Sodium (Na)
Ionization potential: 5.14 eV

Magnesium (Mg)
Ionization potential: 7.65 eV